Computed values

Within DFT (r2SCAN), tetragonal Ag₅Cu₃ (P4mm, #99) is found to have a CIELAB lightness L* of 91, an a* value of 2, a colour coordinate b* of 14 and a chroma C* of 14.

Within DD-PBE0, tetragonal Al₂InP₃ (I4̄m2, #119) (biaxially strained by -1% in the (001) plane) is found to have a calculated minimum vertical band gap of 2.430 eV.

amorphous Si:H (42 at.% H, mass density 1.797 g cm⁻³) was studied in r2SCAN+rVV10 (remark: a learned potential made the glass), where its Young's modulus E equals 49.367 GPa, its CN_avg equals 3.986, its average bond distance equals 2.342 Å, its formation energy equals 0.169 eV per atom and its pressure equals 0.821 GPa.

hexagonal La₃NiPd₂Sn₃ (P6̄2m, #189) was studied in DFT (r2SCAN), where its N(EF) with SOC equals 0.23 per eV per atom.

monoclinic C₁₀H₁₃N₃O₇ (P2₁, #4) was studied in r2SCAN+rVV10, where its me* equals 15.00 m0.

monoclinic CuRhY₂ (P2₁/m, #11) was studied in DFT (r2SCAN), where its rhodium electric field gradient (Vzz) equals 4.46 ×10²¹ V/m², its η of the EFG at Rh equals 0.38, its copper electric field gradient (Vzz) equals 3.73 ×10²¹ V/m², its η of the EFG at Cu equals 0.92, its Cu NQCC (absolute value) equals 19.8 MHz and its highest Cu NQR frequency equals 11.2 MHz.

A sheet of SnInBiTe4 (+3% uniaxial strain along a shortest lattice vector) was studied in DFT (LDA) (remark: doubtful), where its E_vac − E_CBM equals 5.1 eV.

tetragonal B₂Fe₅Si (I4/mcm, #140) was studied in DFT (r2SCAN), where its maximum on-site magnetic moment equals 2.57 μB, its μ_0M_s equals 1.66 T, its magnitude of the spin polarisation P at the Fermi energy equals 38 % and its energy gain of the FM state over the most stable alternative spin configuration equals 32 meV per magnetic atom. Experiment gives it a saturation moment per atom of 1.169 μB (tetragonal Cr5B3-type, powder, 10 K, M(H) magnetisation).